Calculated properties

At the DFT-r2SCAN level, hexagonal CaPd₅ (P6/mmm, no. 191) shows a density of electronic states g(E) within roughly 0.2 eV on either side of the Fermi level of 0.852 states/eV per atom, a ħω_p (directional average) of 5.042 eV, an ab-plane unscreened plasma frequency of 4.661 eV, an intraband plasma energy for polarisation parallel to the c axis of 5.729 eV, a (ρλ)_avg over directions of 9.376 10⁻¹⁶ Ω m² and a ρλ perpendicular to the c-axis of 11.88 10⁻¹⁶ Ω m². At the SCAN level, tetragonal HfZrTiN₃ (I4mm, no. 107) shows a density of electronic states g(E) within roughly 0.2 eV on either side of the Fermi level of 0.334 states/eV per atom. At the DFT-PBEsol level, α-zirconium (P6₃/mmc, no. 194) shows a density of electronic states g(E) within roughly 0.2 eV on either side of the Fermi level of 1.022 states/eV per atom, an average Fermi velocity of 3.343 10⁵ m/s, a ħω_p (directional average) of 4.171 eV, an ab-plane unscreened plasma frequency of 3.991 eV, an intraband plasma energy for polarisation parallel to the c axis of 4.508 eV and a (ρλ)_avg over directions of 12.40 10⁻¹⁶ Ω m². According to DFT-PBEsol, AlB2-type yttrium diboride (+1% [112̄0] uniaxial strain) has a density of electronic states g(E) within roughly 0.2 eV on either side of the Fermi level of 0.327 states/eV per atom, an average Fermi velocity of 6.022 10⁵ m/s, a ħω_p (directional average) of 5.213 eV, a (ρλ)_avg over directions of 11.48 10⁻¹⁶ Ω m², a strain energy per atom of 1.312 meV atom⁻¹ and an applied uniaxial stress (σ > 0 for tension) of 3.510 GPa. At the DFT-PBE level, Cu2AgSn (P-6m2) shows a density of electronic states g(E) within roughly 0.2 eV on either side of the Fermi level of 0.425 states/eV per atom and an average Fermi velocity of 8.962 10⁵ m/s. According to DFT-PBEsol, B1 zirconium nitride has a density of electronic states g(E) within roughly 0.2 eV on either side of the Fermi level of 0.321 states/eV per atom, an average Fermi velocity of 10.48 10⁵ m/s, a shear modulus (VRH average) of 159.3 GPa, a Hill Young's modulus EH of 399.4 GPa, an elastic stiffness constant C11 of 577.8 GPa and an elastic stiffness constant C12 of 115.7 GPa. When it is measured, the shear modulus is 153 GPa (rock salt, average shear modulus), the Young's modulus is 510 GPa (fcc), the C11 is 471 GPa (rock salt) and the C12 is 88 GPa (295 K, neutron scattering). According to PBE+D3(BJ), cubic NaGe₃ (Pm3̄m, no. 221) (remark: doubtful) has a density of electronic states g(E) within roughly 0.2 eV on either side of the Fermi level of 0.377 states/eV per atom and an average Fermi velocity of 7.360 10⁵ m/s. According to DFT-PBEsol, cubic NbWMoNi (F4̄3m, no. 216) has a density of electronic states g(E) within roughly 0.2 eV on either side of the Fermi level of 1.211 states/eV per atom, an average Fermi velocity of 2.638 10⁵ m/s, a shear modulus (VRH average) of 50.27 GPa, a Hill Young's modulus EH of 141.2 GPa, an elastic stiffness constant C11 of 270.0 GPa and an elastic stiffness constant C12 of 235.4 GPa. According to DFT-PBE, IrCu2Al3 (Fmm2) has a density of electronic states g(E) within roughly 0.2 eV on either side of the Fermi level of 0.383 states/eV per atom. According to DFT-PBE, tetragonal Ti₂VC₃ (I4/mmm, no. 139) has a density of electronic states g(E) within roughly 0.2 eV on either side of the Fermi level of 0.350 states/eV per atom. At the DFT-PBE level, B1 titanium carbide (biaxially strained by +2.4% in the (001) plane) shows a density of electronic states g(E) within roughly 0.2 eV on either side of the Fermi level of 0.151 states/eV per atom, an average Fermi velocity of 5.642 10⁵ m/s, a ħω_p (directional average) of 3.540 eV, an ab-plane unscreened plasma frequency of 3.572 eV, an intraband plasma energy for polarisation parallel to the c axis of 3.474 eV and a (ρλ)_avg over directions of 24.24 10⁻¹⁶ Ω m². According to DFT-r2SCAN, rock-salt NbC (Fm-3m) (-1.6% biaxial strain in the (001) plane) has a density of electronic states g(E) within roughly 0.2 eV on either side of the Fermi level of 0.342 states/eV per atom, an average Fermi velocity of 8.594 10⁵ m/s, a ħω_p (directional average) of 7.796 eV, an ab-plane unscreened plasma frequency of 7.848 eV, an intraband plasma energy for polarisation parallel to the c axis of 7.692 eV and a (ρλ)_avg over directions of 7.061 10⁻¹⁶ Ω m².